{"compound": "CrPd6Zn5", "space_group": "Cmmm, orthorhombic", "method": "r²SCAN", "volume per atom [A^3/atom]": 14.1}
{"compound": "cubic FeSi(110)/t-HfO2(100) heterojunction", "method": "r2SCAN+rVV10 with HSE06 band edges", "valence-band offset (FeSi minus HfO2) [eV]": 3.36, "conduction-band offset (FeSi minus HfO2) [eV]": -1.49}
{"compound": "ScGaAl2N4", "space_group": "R3m, rhombohedral", "method": "LDA", "calculated band-gap energy [eV]": 2.72}
{"compound": "InB5O8(OH)2", "space_group": "C2, monoclinic", "method": "r²SCAN", "remark": "signs depend on the cell's orientation", "piezoelectric strain tensor component d14 [pC/N]": -0.3, "piezoelectric strain tensor component d16 [pC/N]": -1.4, "piezoelectric strain tensor component d21 [pC/N]": -0.7, "piezoelectric strain tensor component d22 [pC/N]": -2.8, "piezoelectric strain tensor component d23 [pC/N]": 0.2, "piezoelectric strain tensor component d25 [pC/N]": -2.0}
{"compound": "Ca2MgTe3", "space_group": "P-3m1, trigonal", "method": "LDA", "remark": "without LO-TO splitting", "highest Γ-point phonon frequency [cm-1]": 255}
{"compound": "HfFe4Zr", "space_group": "F-43m, cubic", "method": "r²SCAN", "ρ_calc [g/cm³]": 9.286, "nearest-neighbor distance averaged over all atoms [Å]": 2.639, "a-axis length [Å]": 7.065, "Zr-site bond length averaged over the 16 nearest neighbours [Å]": 2.962}
{"compound": "CaTi(BO3)2", "space_group": "R-3", "method": "r²SCAN", "vibrational free energy at 50 K [meV atom⁻¹]": 98, "vibrational free energy at 100 K [meV atom⁻¹]": 98, "vibrational free energy at 200 K [meV atom⁻¹]": 92, "vibrational free energy at 298 K [meV atom⁻¹]": 80, "vibrational free energy at 600 K [meV atom⁻¹]": 14, "vibrational free energy at 1000 K [meV atom⁻¹]": -125}
{"compound": "V3Mo5", "space_group": "P4/mmm, tetragonal", "system": "-1.5% biaxial strain in the (001) plane, other dimensions held", "method": "r²SCAN", "nearest-neighbor distance averaged over all atoms [Å]": 2.636, "minimum first-shell coordination distance d_min of V [Å]": 2.628, "longest center-to-vertex distance in the V coordination polyhedron [Å]": 2.643}
{"compound": "K2Cd17", "space_group": "R-3m, rhombohedral", "system": "wavelength: 633, thickness: 10", "method": "PBEsol, from the optical spectrum", "Drude plasma energy ħω_p [eV]": 4.51}
{"compound": "La2PtSn3", "space_group": "Cm, monoclinic", "method": "r²SCAN", "interband ε2 averaged over 800–2500 nm": 42}
{"compound": "CaPdTe", "space_group": "P63mc, hexagonal", "method": "r²SCAN", "electronic density of states at the Fermi level N(EF) [per eV per atom]": 0.004}
{"compound": "AgAuP3", "space_group": "C2/m", "system": "holes", "method": "r2SCAN+SOC", "remark": "The undoped crystal's own electrons and holes change the coefficient by 10 μV/K or more up to 10¹⁸ per cm³ at 300 K, up to 10¹⁹ at 600 K and up to 10²⁰ at 900 K, and the second set's often at heavier doping and lower temperature too. Those values, of which some even have their sign reversed, hang on the gap, and on giving electrons and holes the same relaxation time. r2SCAN usually makes a gap too narrow. HSE06 gives these bands a gap of 0.56 eV", "maximum power factor per unit relaxation time (PF/τ) at 300 K [×10¹⁰ W/(m K² s)]": 3.2, "maximum power factor per unit relaxation time (PF/τ) at 600 K [×10¹⁰ W/(m K² s)]": 11, "maximum power factor per unit relaxation time (PF/τ) at 900 K [×10¹⁰ W/(m K² s)]": 23}
{"compound": "Cu2CdGeTeS3", "space_group": "Cm, monoclinic", "method": "r²SCAN", "shear modulus μ [GPa]": 26.9, "elastic modulus [GPa]": 71.5, "ν": 0.33, "ρ_calc [g/cm³]": 5.11, "bulk modulus under hydrostatic loading [GPa]": 68.4, "elastic anisotropy (universal index)": 0.90}
{"compound": "Cs2NaScH6", "space_group": "Fm-3m, cubic", "system": "(110) face, 6.3 Å film", "method": "WC", "surface electron affinity [eV]": 1.56}
{"compound": "InTaO4", "space_group": "C2/m", "system": "at 300 K", "method": "r²SCAN", "lattice component of thermal conductivity (κl) [W/(m·K)]": 6.9, "isotopically pure lattice thermal conductivity [W/(m·K)]": 6.9, "lattice thermal conductivity including grain-boundary scattering (100 nm grains) [W/(m·K)]": 4.5, "lattice component of thermal diffusivity [mm²/s]": 3.1, "isochoric heat capacity per unit volume [MJ/(m³ K)]": 2.23, "specific-heat-weighted anharmonic phonon linewidth in percent of frequency": 2.2}
{"compound": "NiMn3O8·4H2O", "space_group": "P-1, triclinic", "method": "r2SCAN+rVV10", "B0 [GPa]": 41}
{"compound": "perovskite KCoF3", "space_group": "Pm-3m, cubic", "method": "HSE06+D3", "volume per atom [A^3/atom]": 13.3, "lab value": "volume = 13.49 Å³/atom (diffraction)"}
{"compound": "SrMg2Ag2", "space_group": "I4/mmm, tetragonal", "method": "PET-OMat-S (machine-learned potential)", "volume per atom [A^3/atom]": 25.4}
{"compound": "CsCuAuS2", "space_group": "Cmme, orthorhombic", "method": "r2SCAN+rVV10", "magnetic moment [μB per atom]": 0.00}
{"compound": "AgSbSe2", "space_group": "I41/amd, tetragonal", "method": "r²SCAN", "electronic density of states at the Fermi level N(EF) [per eV per atom]": 0.10}
{"compound": "Ti3Fe2Ru", "space_group": "P4/mmm", "method": "r²SCAN", "absorption cross section per unit volume of a small sphere in water from 400 to 700 nm [μm²/μm³]": 7.6, "absorption cross section per unit volume of a small sphere in water from 700 to 1350 nm [μm²/μm³]": 3.5}
{"compound": "RaHBr", "space_group": "P4/nmm, tetragonal", "method": "r2SCAN+rVV10", "zz component of the Br electric-field-gradient tensor in its principal axis system [×10²¹ V/m²]": -0.83, "EFG asymmetry parameter η at the Br site": 0.00, "Br NQCC (absolute value) [MHz]": 6.23, "highest pure quadrupole resonance frequency of bromine [MHz]": 3.11}
{"compound": "SrCa2Te3", "space_group": "Immm", "system": "(001) surface, 13.6 Å film", "method": "HSE12+SOC", "surface IP [eV]": 4.94}
{"compound": "Rb2NaNpCl6", "space_group": "P21/c, monoclinic", "method": "r2SCAN+U", "formation energy from the elements [eV/atom]": -2.31}